DFT results

DFT-r2SCAN gives BaNiP (Cmce) an energy above the ground-state hull of 0.0 meV/atom, an E_coh per atom of 4.37 eV atom⁻¹, an electronic DOS g(EF) of 0.03 per eV per atom, an unenhanced Sommerfeld coefficient γ of 0.24 mJ/(mol K²) and a D_calc of 5.59 g/cm³.
r2SCAN, harmonic, at constant volume predicts that Ti4CO5 (C2) has a lattice specific heat at 298 K in the harmonic approximation (r2SCAN) of 188 J/(mol K).
r2SCAN+rVV10 gives Ba2GaSnP (P2_1/m) an energy above the ground-state hull of 10 meV/atom, an E_coh per atom of 3.84 eV atom⁻¹, an electronic DOS g(EF) of 0.03 per eV per atom, an unenhanced Sommerfeld coefficient γ of 0.35 mJ/(mol K²), a D_calc of 4.77 g/cm³ and a formation energy with SOC of -0.938 eV atom⁻¹.
DFT-r2SCAN predicts that PdCrO4 (Cmmm) has a phonon entropy Sph(50 K) of 2.4 J/(mol K), a phonon entropy Sph(100 K) of 14.4 J/(mol K), a phonon entropy Sph(200 K) of 52.2 J/(mol K), a phonon entropy Sph(298 K) of 89.4 J/(mol K), a phonon entropy Sph(600 K) of 175.8 J/(mol K) and a phonon entropy Sph(1000 K) of 247.8 J/(mol K).
DFT-r2SCAN gives Sr2PbGe2 (Cmmm) an energy above the ground-state hull of 0.0 meV/atom, an E_coh per atom of 3.47 eV atom⁻¹, an electronic DOS g(EF) of 0.33 per eV per atom, an unenhanced Sommerfeld coefficient γ of 3.90 mJ/(mol K²), a D_calc of 6.03 g/cm³ and a formation energy with SOC of -0.647 eV atom⁻¹.
DFT-r2SCAN gives Cu2Cr3GeS8 (R-3m) a phonon entropy Sph(50 K) of 21 J/(mol K), a phonon entropy Sph(100 K) of 88 J/(mol K), a phonon entropy Sph(200 K) of 239 J/(mol K), a phonon entropy Sph(298 K) of 356 J/(mol K), a phonon entropy Sph(600 K) of 585 J/(mol K) and a phonon entropy Sph(1000 K) of 760 J/(mol K).
PBEsol+DMFT predicts that iron tetraboride (FeB4) (Pnnm) has a linear specific heat coefficient γ of 5.055 mJ/(mol K²). Measurements on it find a Sommerfeld coefficient of 10.2 mJ/(mol K²) (from the specific heat).
r2SCAN+rVV10 gives Ge0.41Te0.31As0.2Se0.08 glass (remark: a learned potential made the glass) a phonon contribution to the entropy at 300 K of 5.05 k_B per atom and a zero-point energy per atom of 24.5 meV/atom.
DFT-r2SCAN predicts that SrCaAgZn (F-43m) has an energy above the ground-state hull of 79 meV/atom, an E_coh per atom of 2.25 eV atom⁻¹, an electronic DOS g(EF) of 0.80 per eV per atom, an unenhanced Sommerfeld coefficient γ of 7.56 mJ/(mol K²) and a D_calc of 4.60 g/cm³.
PBEsol+DMFT gives Zr2Ti2N3 (C2/m) a linear specific heat coefficient γ of 9.429 mJ/(mol K²).
PBEsol+DMFT predicts that the (100) surface of Pt4Ni5 (I4/mmm) (11.7 Å film) has a linear specific heat coefficient γ of 99.00 mJ/(mol K²).
DFT-r2SCAN predicts that Sr2Rh5InB2 (P4/mbm) has an energy above the ground-state hull of 63 meV/atom, an E_coh per atom of 5.04 eV atom⁻¹, an electronic DOS g(EF) of 0.36 per eV per atom, an unenhanced Sommerfeld coefficient γ of 8.6 mJ/(mol K²) and a D_calc of 8.82 g/cm³.
r2SCAN+rVV10 gives Y3In3TiS8 (R-3m) a phonon entropy Sph(50 K) of 82 J/(mol K), a phonon entropy Sph(100 K) of 202 J/(mol K), a phonon entropy Sph(200 K) of 399 J/(mol K), a phonon entropy Sph(298 K) of 534 J/(mol K), a phonon entropy Sph(600 K) of 786 J/(mol K) and a phonon entropy Sph(1000 K) of 975 J/(mol K).
DFT-r2SCAN predicts that Sc3Hf4N8 (C2/m) has an energy above the ground-state hull of 79 meV/atom, an E_coh per atom of 7.02 eV atom⁻¹, an electronic DOS g(EF) of 0.11 per eV per atom, an unenhanced Sommerfeld coefficient γ of 3.8 mJ/(mol K²), a D_calc of 8.77 g/cm³ and a formation energy with SOC of -1.958 eV atom⁻¹.
DFT-r2SCAN gives Zr4Co7Ga6 (Im-3m) an energy above the ground-state hull of 59 meV/atom, an E_coh per atom of 4.68 eV atom⁻¹, an electronic DOS g(EF) of 0.55 per eV per atom, an unenhanced Sommerfeld coefficient γ of 21.9 mJ/(mol K²) and a D_calc of 7.98 g/cm³.
DFT-r2SCAN gives WMn2B (Cmcm) an energy above the ground-state hull of 68 meV/atom, an E_coh per atom of 5.36 eV atom⁻¹, an electronic DOS g(EF) of 0.47 per eV per atom, an unenhanced Sommerfeld coefficient γ of 4.40 mJ/(mol K²), a D_calc of 11.68 g/cm³ and a formation energy with SOC of -0.193 eV atom⁻¹.
DFT-r2SCAN gives Sr2Ag12Ga5 (R-3m) an energy above the ground-state hull of 52 meV/atom, an E_coh per atom of 2.90 eV atom⁻¹, an electronic DOS g(EF) of 0.26 per eV per atom, an unenhanced Sommerfeld coefficient γ of 11.8 mJ/(mol K²) and a D_calc of 8.20 g/cm³.
PBEsol+DMFT predicts that Mo3IrPt2 (P2/m) has a linear specific heat coefficient γ of 8.598 mJ/(mol K²).
PBEsol+DMFT gives 3R-niobium disulfide (NbS2) a linear specific heat coefficient γ of 7.401 mJ/(mol K²). In the lab, NbS2 (P63/mmc) shows a Sommerfeld coefficient of 18.39 mJ/(mol K²) (below 10 K, from the heat capacity, on a polycrystal).
DFT-r2SCAN predicts that Sc2HfIr9 (P4/mmm) has an energy above the ground-state hull of 11 meV/atom, an E_coh per atom of 7.26 eV atom⁻¹, an electronic DOS g(EF) of 1.04 per eV per atom, an unenhanced Sommerfeld coefficient γ of 29.3 mJ/(mol K²), a D_calc of 18.27 g/cm³ and a formation energy with SOC of -0.710 eV atom⁻¹.
DFT-r2SCAN gives Cu10Sn3 with 10/20 substitution of Cu atoms by Pt and 1/6 substitution of Sn atoms by Bi (remark: it fails the test of stability) a ΔV/V on formation from the elements of -8.04 %, a heat of formation of -0.2381 eV/atom and a ΔE vs. competing phases of 0.1282 eV/atom.
DFT-r2SCAN predicts that Y2Ru3Al (R-3m) has an energy above the ground-state hull of 0.0 meV/atom, an E_coh per atom of 5.59 eV atom⁻¹, an electronic DOS g(EF) of 0.60 per eV per atom, an unenhanced Sommerfeld coefficient γ of 8.46 mJ/(mol K²) and a D_calc of 7.81 g/cm³.
DFT-r2SCAN predicts that PtZnGe (F-43m) has an energy above the ground-state hull of 31 meV/atom, an E_coh per atom of 4.07 eV atom⁻¹, an electronic DOS g(EF) of 0.39 per eV per atom, an unenhanced Sommerfeld coefficient γ of 2.76 mJ/(mol K²), a D_calc of 10.68 g/cm³ and a formation energy with SOC of -0.383 eV atom⁻¹.
PBEsol+DMFT predicts that Mn2FeCo (I-4m2) has a linear specific heat coefficient γ of 32.704 mJ/(mol K²).
r2SCAN, quasi-harmonic to first order, at constant pressure, with the electrons' part, if any gives Nb4N5 (I4/m) a r2SCAN-calculated heat capacity Cp at 300 K of 171.9 J/(mol K).
DFT-r2SCAN gives β-Y5Mg24 a phonon entropy Sph(50 K) of 78 J/(mol K), a phonon entropy Sph(100 K) of 302 J/(mol K), a phonon entropy Sph(200 K) of 687 J/(mol K), a phonon entropy Sph(298 K) of 948 J/(mol K), a phonon entropy Sph(600 K) of 1438 J/(mol K) and a phonon entropy Sph(1000 K) of 1804 J/(mol K).
DFT-r2SCAN predicts that non-crystalline Co0.71Hf0.2Zr0.09 (remark: a learned potential made the glass) has a phonon contribution to the entropy at 300 K of 4.10 k_B per atom and a zero-point energy per atom of 30.8 meV/atom.
DFT-r2SCAN gives Sr3FeN3 (Cmcm) a Cv(50 K) of 35.0 J/(mol K), a Cv(100 K) of 83.3 J/(mol K), a Cv(200 K) of 129.5 J/(mol K), a Cv(298 K) of 149.1 J/(mol K), a Cv(600 K) of 166.6 J/(mol K) and a Cv(1000 K) of 171.5 J/(mol K).
DFT-r2SCAN predicts that MnRh6Zn5 (Cmmm) has an energy above the ground-state hull of 0.0 meV/atom, an E_coh per atom of 4.05 eV atom⁻¹, an electronic DOS g(EF) of 0.54 per eV per atom, an unenhanced Sommerfeld coefficient γ of 15.4 mJ/(mol K²) and a D_calc of 10.36 g/cm³.
DFT-r2SCAN predicts that Ag3Au4Ga4 (P-1) has an energy above the ground-state hull of 79 meV/atom, an E_coh per atom of 3.14 eV atom⁻¹, an electronic DOS g(EF) of 0.29 per eV per atom, an unenhanced Sommerfeld coefficient γ of 7.5 mJ/(mol K²), a D_calc of 12.13 g/cm³ and a formation energy with SOC of -0.090 eV atom⁻¹.
DFT-r2SCAN predicts that 2H-YCuO2 (P6_3/mmc) has an orientation-averaged linear thermal expansion coefficient αL(300 K) of 1.937 ppm/K, an in-plane (⊥ c) coefficient of linear thermal expansion at 300 K of 2.914 ppm/K, a linear thermal expansion coefficient parallel to the c axis at 300 K of -0.018 ppm/K, a Grüneisen parameter at 300 K of 0.328, a heat capacity at 300 K under constant pressure of 81.08 J/(mol K) and an entropy at 298.15 K of 98.08 J/(mol K).
DFT-r2SCAN predicts that Ca3Cd2Tl (Cmmm) has an energy above the ground-state hull of 3 meV/atom, an E_coh per atom of 2.18 eV atom⁻¹, an electronic DOS g(EF) of 0.53 per eV per atom, an unenhanced Sommerfeld coefficient γ of 7.56 mJ/(mol K²), a D_calc of 5.42 g/cm³ and a formation energy with SOC of -0.453 eV atom⁻¹.